Simulation summary

Task: estimate the MACE-MPA-0 (machine-learned potential) result for tetragonal NiGe (nickel germanide) [P4/nmm].
Answer: cell volume per atom 13.3 Å³ per atom
In the lab, NiGe (Pnma) shows a volume of 13.40 Å³/atom (diffraction).

Task: estimate the r²SCAN result for Zr3Cu4Ge4 [Immm].
Answer: cell volume per atom 15.7 Å³ per atom

Q: What does r²SCAN give for tetragonal Ti2WAl intermetallic [P4/mmm]?
A: The cell volume per atom is 16.1 Å³ per atom.

Task: estimate the SevenNet-0 (machine-learned potential) result for tetragonal ZrPd2Ag intermetallic [P4/mmm].
Answer: cell volume per atom 17.7 Å³ per atom

Q: What does r²SCAN give for orthorhombic strontium niobium oxide Sr5Nb5O17 [Pnnm]?
A: The cell volume per atom is 13.7 Å³ per atom.
In the lab, Sr5Nb5O17 (Pnnm) shows a volume of 13.62 Å³/atom (295 K, diffraction).

Q: What does r2SCAN+rVV10 give for monoclinic thallium indium tin telluride Tl2In10Sn3Te19 [C2]?
A: The cell volume per atom is 36.3 Å³ per atom.

Task: estimate the HSE06 result for monoclinic Ga3(SeO4)2F5 [C2/c].
Answer: cell volume per atom 13.0 Å³ per atom

Task: estimate the r²SCAN result for orthorhombic lutetium aluminum carbide LuAl3C3 [Pbca].
Answer: cell volume per atom 12.1 Å³ per atom